Calculated properties

| compound | space group | case | theory | remark | result | observed |
|---|---|---|---|---|---|---|
| Sr4MgZn3 | Pmm2 | La substituting for Sr (next to 2 Mg and 5 Zn), 1 in 16 | DFT-r2SCAN | - | ΔE_sub 0.10 eV | - |
| ordered InTe0.25Se0.5S0.25 | Cm, monoclinic | - | r2SCAN+D3(BJ) | - | cell length a 17.28 angstrom; cell length b 4.062 angstrom; lattice constant c 7.020 angstrom; density 5.293 g/cm³; average nearest-neighbor distance 2.628 angstrom; conventional-cell β 98.42 deg | - |
| amorphous Si62Ca29Zr9 oxide | - | - | r2SCAN+rVV10 | a learned potential made the glass | density 2.79 g/cm³ | - |
| PtGe | P63/mmc | - | TM | doubtful: the cell isn't fully relaxed | DOS within ~0.2 eV of EF 0.418 states/eV per atom; mean carrier speed at the Fermi energy 8.667 10⁵ m/s | - |
| Ti2ZnSn | P4/mmm, tetragonal | Sb-on-Sn substitution, substituted fraction x = 1/8 | DFT-PBEsol | - | ΔE_sub -0.03 eV | - |
| Ti3Rh | Fm-3m, cubic | - | HSE12s | not the ground state | spin polarization P close to the Fermi level -29.36 %; Voigt–Reuss–Hill shear modulus 83.36 GPa; E_Hill 212.7 GPa; elastic tensor component C11 298.7 GPa; elastic tensor component C12 87.51 GPa; elastic tensor component C44 71.13 GPa | - |
| MgMnO2 | R-3m, rhombohedral | for T = 300 K | r2SCAN+U | - | phonon frequency at which cumulative κ_lat reaches 50% of the total 112 cm^-1; phonon frequency at which cumulative κ_lat reaches 90% of the total 327 cm^-1 | - |
| beta-Sn | I4_1/amd, tetragonal | - | PET-OMAD-S (machine-learned potential) | - | volume per atom 26.8 Å³/atom | volume 27.06 Å³/atom (298 K, diffraction) |
| HfSnSSe3 | P3m1 | at 1.5 GPa | mTASK | - | computed min. direct gap 1.905 eV | - |
| TiSi2 | Pnma | - | DFT-r2SCAN | - | bulk modulus K 121 GPa | TiSi2 (Fddd): bulk modulus 148.9 GPa (single crystal, Hill average of Nakamura's measured elastic constants) |
| MgZrAu | P-62m, hexagonal | with the lattice vectors of MgZrPd | DFT-PBEsol | - | DOS within ~0.2 eV of EF 0.773 states/eV per atom | - |
| Ni3As2 | C2/m, monoclinic | - | DFT-HSE06 | - | computed energy gap 0.00 eV | - |
| ScS | P6_3/mmc, hexagonal | - | DFT-r2SCAN | - | E_f -2.11 eV per atom | ScS (Fm-3m): formation enthalpy -413 kJ/mol (powder, 298 K, mass-loss Knudsen effusion) |
| AgZn2GaTe4 | I-42m | - | r2SCAN+rVV10 shifted to the HSE06 gap | - | computed absorption onset energy minus bandgap 0.06 eV; lowest photon energy with direct absorption coefficient α_dir ≥ 10 μm⁻¹ 2.63 eV; direct absorption coefficient at 589 nm 3.7 per μm; photovoltaic efficiency limit of a 0.5 μm film from direct optical transitions 25.7 % | - |
| InNbO4 | P2/c, monoclinic | - | DFT-r2SCAN | - | n(O 2p) per atom summed over filled states 4.9; O 2p-band center vs. VBM (occupied states) -2.03 eV | - |
| ScHf2Ti3N6 | C2/m, monoclinic | - | DFT-r2SCAN | - | E_f -1.96 eV per atom | - |
| LaAuO2 | Immm, orthorhombic | - | r2SCAN shifted to the HSE06 gap | - | computed absorption onset energy minus bandgap 0.87 eV; lowest photon energy with direct absorption coefficient α_dir ≥ 10 μm⁻¹ 3.11 eV; direct absorption coefficient at 589 nm 0.088 per μm; photovoltaic efficiency limit of a 0.5 μm film from direct optical transitions 5.5 % | - |
| ordered Al0.8Ga0.2N | Immm, orthorhombic | (001) in-plane biaxial strain of -3.6% | WC | - | computed min. direct gap 2.992 eV | - |
| Cu3VSe4 | P-43m, cubic | (111) slab, V-terminated, with 3 Se beneath | DFT-r2SCAN | - | work function Φ 4.40 eV | - |
| TlCaCrCl6 | P-31c, trigonal | - | r2SCAN+U+rVV10 | - | average Bader volume of Tl 32.2 Å3; average Bader volume of Ca 13.2 Å3; average Bader volume of Cr 9.2 Å3; average Bader volume of Cl 32.4 Å3 | - |
| zeta′-Au5Sn | - | [0001]–[1-100] shear strain: +3% | MS-PBEl | - | DOS within ~0.2 eV of EF 0.267 states/eV per atom; τ 1.046 GPa | - |
| BaSn4Bi2 | C2/m | - | r2SCAN+rVV10 | - | λ at the reflectance dip 480 nm; reflectance R(λ_dip) 68 % | - |
| LiNbO3-type MgTiO3 | R3c | +1% uniaxial strain along [11-20] | DFT-r2SCAN | - | εs 22.3 | unstrained MgTiO3 (R-3): static permittivity 16 |
| FeCoPd | Pnma | - | PBEsol+DMFT | - | max. long-lived d moment (PM state) 2.410 μB; largest instantaneous d-electron local moment 2.700 μB | - |
| Sr2Pd3Bi2 | C2/m, monoclinic | - | r2SCAN+rVV10 | - | computed band gap in the presence of spin-orbit coupling 0.00 eV | - |
| Sc4MnZn | P-1 | - | DFT-r2SCAN | - | cohesive energy (E_coh) 3.58 eV per atom; density 3.96 g/cm³ | - |
| NaLa2TaO6 | P2_1/c, monoclinic | - | DFT-HSE06 | - | volume per atom 13.9 Å³/atom | - |
| cubic Pd3Sn(111)/monoclinic In2Ge2O7(110) interface | - | - | r2SCAN+rVV10 with HSE06 band edges | this method failed a lab check: a barrier's change between two metals on one substrate | electron barrier height 0.396 eV; hole barrier height 3.48 eV | - |
| SrP | P-62m | at 300 K | r2SCAN+rVV10 | - | 3rd-order/2nd-order force ratio in percent for thermal displacements with classical statistics 21; percentage contribution of four-phonon processes to the scattering of heat-carrying phonons 5; percent of lattice heat conduction due to interband phonon tunneling 3 | - |
| CuTaO3 | C2/m | - | r2SCAN+U | - | volume per atom 13.8 Å³/atom | - |
| Ni9Zn2Sn | P4/mmm, tetragonal | - | DFT-r2SCAN | - | net spin moment μS from a spin-orbit calculation 3.40 μB per formula unit | - |
| CaNiRhAs2 | I-4m2 | - | DFT-r2SCAN | - | average Ca Bader charge 1.43 e; average Ni Bader charge 0.02 e; average Rh Bader charge -0.48 e; average As Bader charge -0.48 e | - |